We ran r2SCAN+rVV10 on TlB₃O₅ in C2/c, monoclinic and found that its total magnetic moment per atom is 0.00 μB per atom.

When the calcium gallium silicide CaGaSi in P6̄m2, hexagonal is calculated with r²SCAN, the crystal density is 3.57 g/cc, the atomization energy per atom is 3.73 eV/atom and the DOS at EF is 0.29 per eV per atom.

We ran PBEsol against the same mixture on Ca2BiF7 in Imm2 (compare: mixture) and found that its energy above the competing phase assemblage at the GGA-PBEsol level is 60 meV/atom.

We ran PET-MAD-S 1.6+D3(BJ) (machine-learned potential) on a sheet of W₂S₃Se in P2/m, monoclinic (thickness of 2 layers) and found that its cleavage energy is 0.50 J/m2.

When Re₃AlSi₃B₂ in Amm2, orthorhombic is calculated with r²SCAN, the calculated energy gap is 0.00 eV.

Measurements on ReCoB (Pnma) find a volume of 9.94 Å³/atom (diffraction). When the rhenium cobalt boride ReCoB in Pnma, orthorhombic is calculated with r²SCAN, the volume per atom is 9.8 Å³ per atom.

We ran r²SCAN on intermetallic HfCoSn in F4̄3m, cubic and found that its total magnetic moment per atom is 0.00 μB per atom.

When intermetallic Ni₂In₃ in P3̄m1, trigonal (biaxial ε∥ = +1%, (0001) plane) is calculated with r2SCAN+rVV10, the DOS near EF (about ±0.2 eV) is 0.346 states/eV per atom.

We ran rev-vdW-DF2 on the strontium nitride SrN₂ in I4/mmm, tetragonal and found that its total magnetic moment per atom is 0.00 μB per atom.

We ran r²SCAN on CaGdFeH6 in F-43m and found that its highest zone-centre vibrational wavenumber excluding the longitudinal-optical (LO) shift is 1515 cm-1, its lowest optical phonon frequency is 158 cm-1 and its frequency of H vibrating in phase with its periodic images is 1071 cm-1.

We ran HSE06@PBE on a (110) film of cadmium telluride CdTe (thickness ~14 Å, S replacing the outermost Te atoms) and found that its calculated minimum vertical band gap is 1.540 eV.

When Al₂BP₃ in I4̄m2, tetragonal ([100] axis strained by +1%, remaining dimensions unchanged) is calculated with PET-OMat-S (machine-learned potential), the strain energy Es is 0.938 meV/atom and the σ_uniaxial (tensile > 0) is 1.740 GPa.

When the sodium aluminum tin sulfide NaAlSn₂S₆ in Fdd2, orthorhombic is calculated with r²SCAN, the total magnetic moment per atom is 0.00 μB per atom.

When SnSi3 in P-4m2 is calculated with PBEsol, the volume per atom is 23.2 Å³ per atom.

When the scandium niobium tin boride Sc₂Nb₃Sn₃B in P6₃/mcm, hexagonal is calculated with a learned potential, Reuss's bound at 300 K, on a structure that the potential relaxed and DFT didn't, the KR (300 K, MLIP) is 111.2 GPa.

We ran r²SCAN on the calcium osmium oxide CaOs₂O₆ in P3̄1m, trigonal and found that its maximum local magnetic moment is 1.22 μB and its saturation magnetisation μ_0M_s is 0.00 T.

Experiment gives unstrained SiO2 (amorphous, fused silica) a band gap of 9.0 eV (298 K). When SiO₂ in Fd3̄m, cubic (biaxial ε∥ = +1%, (111) plane) is calculated with mBJ, the calculated energy gap is 8.73 eV.

When B₃N₂As in I4̄m2, tetragonal (biaxial ε∥ = +0.8%, (001) plane) is calculated with WC, the calculated minimum vertical band gap is 0.968 eV.

When the sodium calcium manganese oxide NaCaMnO₄ in Fdd2, orthorhombic is calculated with r²SCAN, the calculated energy gap is 1.63 eV.

We ran HSE06 on the scandium gallium nitride ScGaN₂ in P3m1, trigonal and found that its calculated energy gap is 3.48 eV.

When TaSeS in R3m, rhombohedral is calculated with r2SCAN, for the best-conducting or the mean polarisation (remark: above a zero of ε1 at 1.89 eV that is too damped to count), the lowest plasmon energy (best-conducting or mean polarization) is 21.67 eV.

When CsCl-type YZn (ε_[001] = -3%, uniaxial) is calculated with PBEsol, the crystal density is 5.917 g/cc, the avg. NN distance rNN is 3.042 angstrom, the shortest Y nearest-neighbour distance is 3.042 angstrom, the first-shell Y bond distance (max.) is 3.042 angstrom and the average transverse strain is 1.107 %.

When Ti4NiBe in Cmmm is calculated with r2SCAN+rVV10, the formation enthalpy is -0.15 eV/atom.

We ran PBE on GeO₂ in P4₂/mnm, tetragonal (using the OsO₂ cell parameters) and found that its lowest Γ-point phonon frequency excluding acoustic modes (imaginary reported as negative) is 136.8 cm-1.

We ran r²SCAN on the molybdenum cobalt boride Mo₂CoB₂ in Immm, orthorhombic and found that its crystal density is 8.93 g/cc, its decomposition energy ΔEd (compound minus competing phases) is -8 meV/atom, its atomization energy per atom is 6.13 eV/atom and its DOS at EF is 0.52 per eV per atom.

We ran r²SCAN on the gadolinium palladium platinum boride GdPd₂PtB in P4mm, tetragonal and found that its maximum local magnetic moment is 7.01 μB, its saturation magnetisation μ_0M_s is 0.00 T, its spin polarization ratio at the Fermi energy (absolute value) is 0.0 % and its ferromagnetic stabilization energy relative to the lowest competing magnetic order is -4 meV per magnetic atom.

We ran HSE06 on the strontium calcium cadmium antimonide SrCaCdSb₂ in Cmc2₁, orthorhombic and found that its total magnetic moment per atom is 0.00 μB per atom.

We ran PBEsol on the indium aluminum phosphide InAlP₂ in P4̄m2, tetragonal (biaxial ε∥ = +1.6%, (100) plane) and found that its direction-averaged hole mass mh (harmonic mean) is 0.237 m₀, its GH is 38.06 GPa, its modulus of elasticity (Hill average) is 96.54 GPa, its strain energy Es is 5.346 meV/atom and its mean in-plane stress (negative in compression) is 2.332 GPa.

We ran r²SCAN on bcc In (at 1 GPa) and found that its DOS near EF (about ±0.4 eV) is 0.437 states/eV per atom and its enthalpy relative to the Pm3̄m phase is -23.97 meV/atom.

We ran PBE on antiperovskite Mn₃PdN and found that its total magnetic moment per atom is 0.00 μB per atom.

When vacancy-ordered double perovskite Cs₂ZrI₆ is calculated with HSE06, the calculated Eg (direct) is 2.64 eV.

When a sheet of TiSSe in P3m1, trigonal (thickness of 2 layers) is calculated with PBE+D3(BJ), the cleavage energy is 0.55 J/m2.